First-principles data

Calculations on substitutional Ni on the Ta site in thoreaulite (Ta2SnO6) with HSE (remark: further charges may be stable) yield a (2-/3-) level relative to the valence band maximum of 0.53 eV and a (2-/3-) level's depth below the conduction band minimum of 2.51 eV.
Calculations on electrons in BiAlTeO6 in P-31c with HSE06 + SOC yield a thermoelectric power (TEP) at 600 K with doping of 1e+18 per cubic centimetre of -512 μV K⁻¹, a thermoelectric power (TEP) at 600 K with doping of 1e+19 per cubic centimetre of -318 μV K⁻¹, a thermoelectric power (TEP) at 600 K with doping of 1e+20 per cubic centimetre of -160 μV K⁻¹ and a thermoelectric power (TEP) at 600 K with doping of 1e+21 per cubic centimetre of -80 μV K⁻¹.
With r2SCAN+rVV10, we obtain for CdI2-type hafnium(IV) selenide a κ_lat along the a axis at 300 K from the phonon Boltzmann equation in r2SCAN of 11.41 W/(m·K), a phonon thermal conductivity along b at 300 K from r²SCAN Boltzmann transport calculations of 11.41 W/(m·K), a lattice thermal conductivity κ_L in the c direction at 300 K from the phonon BTE with the r2SCAN functional of 2.21 W/(m·K), a Λ_50 at 300 K (phonon BTE, r2SCAN) of 69.4 nm, an isotropic average of the lattice thermal conductivity tensor at 300 K without isotopic disorder (phonon Boltzmann equation, r2SCAN meta-GGA) of 8.43 W/(m·K) and a 4-phonon to total scattering rate ratio for heat-carrying modes (phonon BTE, r2SCAN, 300 K) of 6.2 %.
Calculations on Cu2Ir2La3Si4 in Immm with r²SCAN yield an interband imaginary permittivity ε″ at 0.5 eV of 40, an interband imaginary permittivity ε″ at 0.75 eV of 24, an interband imaginary permittivity ε″ at 1 eV of 24, an interband imaginary permittivity ε″ at 1.25 eV of 15, an interband imaginary permittivity ε″ at 1.5 eV of 16 and an interband imaginary permittivity ε″ at 2 eV of 15.
Calculations on AuPd6Cr2 in Fmmm with r²SCAN yield a ρλ along the worst axis of 19.1 ×10⁻¹⁶ Ω m².
Calculations on HfCa3Sr3O8 in C2/m (-2% uniaxial strain parallel to [001]) with CHGNet 0.3.0 (machine-learned potential) yield a total energy per atom referenced to zero strain of 2.345 meV/atom and a uniaxial stress σ (positive in tension) of -2.313 GPa.
With r2SCAN with HSE06 band edges, we obtain for the C vacancy in MgB2C2 in Cmce (8f lattice site located at 0, 0.08, 0.77) (remark: further charges may be stable) a (2+/+) level relative to the valence band maximum of 0.92 eV, a (2+/+) level's depth below the conduction band minimum of 0.97 eV, a (+/0) level relative to the valence band maximum of 1.29 eV and a (+/0) level's depth below the conduction band minimum of 0.60 eV.
Calculations on Hg2Cd3Se2Te3 in R3m with HISS yield a conduction-band effective mass of 0.07 m_0.
With r2SCAN+U shifted to the HSE06 gap, we obtain for ScNiSr3O6 in C2/c a theoretical onset–gap separation (E_onset − E_gap) of 0.14 eV, an absorption threshold for vertical transitions at α = 10 μm⁻¹ of 3.41 eV, an α_dir(589 nm) of 0.00 per μm and an ideal solar conversion efficiency of a 0.5 micron thick PV cell without phonon-assisted absorption of 9.3 %.
Calculations on Sn2NaAs2 in R-3m with GGA-PBEsol yield a cell volume per atom of 25.5 Å3/atom. As measured, it has a volume of 25.55 Å³/atom (diffraction).
Calculations on AuNiMg2 in Fm-3m with PET-OMat-S (machine-learned potential) (remark: without LO-TO splitting) yield a highest Γ-point phonon frequency of 283 cm^-1.
With r²SCAN, we obtain for Sr2YPuO6 in P21/c a cell volume per atom of 15.2 Å3/atom.
Calculations on SnCu4Ge in Cmcm with r²SCAN yield a ρλ along the worst axis of 14.2 ×10⁻¹⁶ Ω m².
Calculations on AuRhTe2 in R-3m with r2SCAN+rVV10 yield a reflectivity at 450 nm of 43 %, a reflectivity at 550 nm of 44 %, a reflectivity at 633 nm of 43 % and a reflectivity at 650 nm of 42 %.
Calculations on TiPbF5 in C2/c with HSE yield a largest magnitude of the magnetisation integrated over one Ti-centred atomic sphere of 0.70 μB.
With r²SCAN, we obtain for Ga2MgTeS6 in C2/c a second-order elastic constant C11 of 94.4 GPa, a second-order elastic constant C12 of 30.3 GPa, a second-order elastic constant C13 of 32.3 GPa, a second-order elastic constant C22 of 75.9 GPa, a second-order elastic constant C23 of 32.5 GPa and a second-order elastic constant C33 of 106 GPa.
With r²SCAN, we obtain for Co15Fe2La2 in R-3m a saturation magnetisation μ_0M_s of 1.41 T and a Fermi-level spin polarization of -58 %.
Calculations on AuAgS in P2_1/m with SevenNet-l3i5+D3(BJ) (machine-learned potential) yield a lowest optical phonon frequency at Γ (imaginary shown as negative) of 21.67 cm^-1.
With r2SCAN+U, we obtain for NiSb2O6 in P321 a number of electrons in occupied 2p states per O atom of 5.1 and a normalized first moment of the occupied O 2p projected density of states about the VBM of -3.16 eV.
With r2SCAN+rVV10, we obtain for a neutral In vacancy in In3Se4 in R-3m (site 3a at 0 0 0, In-rich) a formation energy E_f of 0.37 eV.
Calculations on Tl2BaCr2O8 in R-3m with r²SCAN yield a cell volume per atom of 16.4 Å3/atom.
Calculations on the Rh2EuP2(103) surface in I4/mmm (top layer Rh, then P) with r²SCAN yield an atom-projected moment m of the Eu atoms closest to the surface of 6.76 μB.
With r²SCAN, we obtain for PdY3 in Pnma a principal component of the electric field gradient at the palladium site of 13.0 ×10²¹ V/m², an asymmetry parameter η of the Pd EFG tensor of 0.50, an abs(C_Q) for Pd of 208 MHz and a max. NQR freq. (Pd) of 59.8 MHz.
With r²SCAN, we obtain for Sc2CSb in P6_3/mmc a formation enthalpy of -0.87 eV atom⁻¹.